r2SCAN+rVV10 run on ordered Sn0.5Ge1.5O3 (R3, rhombohedral), P = 1 GPa finished: lowest optical phonon at the zone centre (negative if imaginary) = 133.1 cm⁻¹
r²SCAN run on MgLaAlPb2 (P3m1) finished: lowest optical phonon at the zone centre (negative if imaginary) = 52.68 cm⁻¹
r²SCAN run on Al3YSc2N6 (P3m1, trigonal) finished: lowest optical phonon at the zone centre (negative if imaginary) = 95.85 cm⁻¹, mean lattice thermal conductivity at 300 K = 8.182 W/(m K), lattice thermal conductivity across the c axis at 300 K = 8.377 W/(m K), mean lattice thermal conductivity at 300 K with a single isotope of each element = 8.184 W/(m K)
GFN1-xTB (tight binding) run on ordered In0.4Al0.6P (I-4m2, tetragonal), P = 2 GPa finished: lowest optical phonon at the zone centre (negative if imaginary) = 46.34 cm⁻¹
PBEsol run on KRb5SOTe (P4mm, tetragonal) finished: lowest optical phonon at the zone centre (negative if imaginary) = 28.74 cm⁻¹
r²SCAN run on ScTiPd4Al2 (P4/mmm) finished: lowest optical phonon at the zone centre (negative if imaginary) = 81.27 cm⁻¹
PET-OMat-S (machine-learned potential) run on ErCsS2 (R-3m, rhombohedral), ε_biax = -2.4% in the (0001) plane finished: lowest optical phonon at the zone centre (negative if imaginary) = 50.43 cm⁻¹
r²SCAN run on silicon-III (remark: metallic, and in good metals electrons carry most of the heat; the lattice part leaves out scattering by electrons, so may be too high) finished: lowest optical phonon at the zone centre (negative if imaginary) = 174.4 cm⁻¹, mean lattice thermal conductivity at 300 K = 37.41 W/(m K), mean lattice thermal conductivity at 300 K with a single isotope of each element = 38.68 W/(m K) [experimental value: thermal conductivity 20 W/(m K) (polycrystal, 300 K, measured total)]
LDA run on Te (P3121), +3% shear strain between [0001] and [1-100] (remark: doubtful: it relaxed to a cell whose proportions differ from the given one's by over 8%) finished: lowest optical phonon at the zone centre (negative if imaginary) = 79.91 cm⁻¹
GFN1-xTB (tight binding) run on GeSiC (P3m1, trigonal) finished: lowest optical phonon at the zone centre (negative if imaginary) = 37.27 cm⁻¹
PET-OMat-S (machine-learned potential) run on W2V (P-3m1, trigonal) finished: lowest optical phonon at the zone centre (negative if imaginary) = 156.6 cm⁻¹
MACE-MPA-0 (machine-learned potential) run on NbCo5 (Cmmm) finished: lowest optical phonon at the zone centre (negative if imaginary) = 130.0 cm⁻¹